Computed values

Compound	Space group	System	Functional	Remark	Result	experiment
CsBaB3O6	P321	-	r2SCAN+SOC	-	magnitude of the valence-band spin splitting 0.00 meV; conduction band spin-splitting energy 0.00 meV	-
Ba4Sr5Ca4	I4/m	-	r2SCAN meta-GGA	-	cell volume per atom 55.1 Å³/atom	-
SrLa2In9	P4/mmm	-	r2SCAN meta-GGA	-	modulus of rigidity 27.7 GPa; modulus of elasticity in tension 69.8 GPa; Poisson's ratio (μ) 0.26; ρ 7.08 g/cm^3; bulk modulus B 48.2 GPa; universal anisotropy index A^U 0.11	-
Mn3Cr9S16	R3m	-	r2SCAN meta-GGA	-	ρ 3.69 g/cm^3	-
Rb2NiMnCl6	R-3m	-	r2SCAN+U+rVV10	-	effective DOS N_v (T = 300 K) 2.8e+20 per cm³; VB1–VB2 splitting in the spin channel of the VBM 0.00 eV; depth of the opposite-spin valence-band top below the VBM 0.47 eV	-
GdLu3S6	P2_1/m	-	r2SCAN meta-GGA	-	modulus of rigidity 39.4 GPa; modulus of elasticity in tension 101 GPa; Poisson's ratio (μ) 0.29; ρ 6.54 g/cm^3; bulk modulus B 79.4 GPa; universal anisotropy index A^U 0.29	-
CsLiTeCl6	P312	at 2 GPa	r2SCAN meta-GGA	-	lowest ω_opt(Γ) (< 0 if imaginary) 35.97 cm⁻¹; mean clamped-ion dielectric constant 3.134; n_∞ (orientational average) 1.770; birefringence Δn (n_e − n_o) -0.110	-
C9H8ClNO3	P-1	-	r2SCAN+rVV10	-	C 2p electron count per atom (filled states) 2.7; occupied C 2p band center relative to the valence band maximum -4.95 eV; H 1s electron count per atom (filled states) 0.6; occupied H 1s band center relative to the valence band maximum -5.87 eV; O 2p electron count per atom (filled states) 4.5; occupied O 2p band center relative to the valence band maximum -4.85 eV	-
I4/mmm WSi2(110) on Pnma BaCu2S2(001)	-	-	r2SCAN+rVV10	-	shortest film–substrate distance 2.23 Å; interface dipole (ID) -0.65 eV	-
CaMgSe2	R-3m	interstitial Se (Se_i)	r2SCAN with HSE06 band edges	-	full width at half maximum of the emission band at 300 K for electron capture at charge +1 0.37 eV	-
Cu2CrF6	Pnnm	-	r2SCAN+U	-	bulk-to-shear modulus ratio 2.57; P-wave velocity V_P 4.12 km s⁻¹; sound velocity v_T (shear mode) 2.09 km s⁻¹; average sound velocity 2.34 km s⁻¹; Debye characteristic temperature 299 K; κ_min 0.85 W/(m K)	-
Zn5Te4S	Imm2	Li on Zn's site, site 2a at 0 0 0	r2SCAN+rVV10 with HSE06 band edges	-	(0/-) acceptor level above the valence band 0.05 eV; (0/-) acceptor level below the conduction band 1.92 eV	-
HfP2S6	R3	at 300 kelvin	r2SCAN+rVV10	-	lattice thermal conductivity κ_L in the a direction 7.5 W/(m K); lattice thermal conductivity along the b axis 7.5 W/(m K); lattice part of the thermal conductivity along c 1.5 W/(m K)	-
RbCdSb	P6_3/mmc	-	r2SCAN+rVV10	-	valence-band separation E_v1 − E_v2 0.00 eV	-
monoclinic technetium dioxide	-	at 300 kelvin	r2SCAN meta-GGA	-	median mean free path Λ of thermal energy carriers 82 nm; thermal-conductivity-weighted median phonon group velocity 3.9 km s⁻¹; median τ_ph (heat carriers) 17 ps	-
YBi2FeO6	R3	-	r2SCAN+U	-	elastic stiffness C11 159 GPa; elastic stiffness C12 104 GPa; elastic stiffness C13 33.4 GPa; elastic stiffness C33 104 GPa; elastic stiffness C44 28.4 GPa; elastic stiffness C14 12.2 GPa	-
C6H12PN3	R3m	-	r2SCAN meta-GGA	-	ρ 1.39 g/cm^3; signed distance to the hull of all other phases (positive above) 235 meV atom⁻¹; cohesive energy E_c 4.20 eV per atom	-
Sc5Pd4Pt	P4/mmm	-	r2SCAN meta-GGA	-	abs. cross section per particle volume (small sphere in water, 400–700 nm) 32 μm²/μm³; abs. cross section per particle volume (small sphere in water, 700–1350 nm) 6.0 μm²/μm³	-
NaMoO2(AsO4)	Pca2_1	-	r2SCAN meta-GGA	-	cell volume per atom 13.9 Å³/atom	-
PtSSe/WSeS heterobilayer	-	-	HSE06 with r2SCAN's spin-orbit shift	-	computed band gap of WSeS 1.90 eV; computed band gap of PtSSe 2.11 eV	-
Ba2YGaTe5(0 1 0) surface	Cmc2_1	terminated by YTe over Te, from the bulk band edges	r2SCAN+rVV10	-	valence band maximum below the vacuum level 5.12 eV	-
Li2RhGa	F-43m	(001) biaxial strain, ε = +2.4%	MACE-MPA-0 (machine-learned potential)	-	cell volume per atom 13.8 Å³/atom	unstrained Li2RhGa (F-43m): volume 13.72 Å³/atom (diffraction)
barium zirconium selenide	Pnma	-	G0W0@r2SCAN (with r2SCAN's spin-orbit coupling added)	-	computed min. direct gap (G0W0, incl. SOC) 1.19 eV; computed E_g,dir − E_g (G0W0+SOC) 0.00 eV	-
strontium stannate	R-3c	-	r2SCAN meta-GGA	without LO-TO splitting	maximum zone-center phonon frequency (no LO-TO splitting) 767 cm⁻¹	-
CsRb4AgO2Te	P4/mmm	-	r2SCAN+D4	-	ε(0) 7.6	-
lanthanum tantalate	C2/c	-	DFT (PBEsol)	-	cell volume per atom 13.5 Å³/atom	LaTaO4 (Cmc21): volume 13.72 Å³/atom (diffraction)
Pb2VO(SeO3)3	P2_1/c	-	r2SCAN+U	-	d_NN(V–O) 1.64 Å; d_NN(Se–O) 1.68 Å; d_NN(Pb–O) 2.40 Å	-
TiNb2Fe2Pd	I4mm	-	MS2	-	average DOS within approximately ±0.4 eV of the Fermi level 0.703 states/eV per atom	-
Nb7C3N4	P-6m2	-	WC	-	average DOS within approximately ±0.4 eV of the Fermi level 0.465 states/eV per atom	-
K3Nb3O6(BO3)2	P31m	electrons	r2SCAN+SOC	-	peak thermoelectric power factor per relaxation time at 300 K for a thermopower magnitude of 100 μV/K or more 4.3 ×10¹⁰ W/(m K² s)	-
FePd4Cu3	P4/mmm	-	r2SCAN meta-GGA	-	resistivity × MFP, worst axis 20.7 ×10⁻¹⁶ Ω m²; degree of transport spin polarisation 65 %	-
K2LiAlH6	R-3m	conduction-band electrons	HSE06+SOC	-	peak relaxation-time-normalized power factor at 300 K 2.8 ×10¹⁰ W/(m K² s); peak relaxation-time-normalized power factor at 600 K 7.7 ×10¹⁰ W/(m K² s); peak relaxation-time-normalized power factor at 900 K 14 ×10¹⁰ W/(m K² s)	-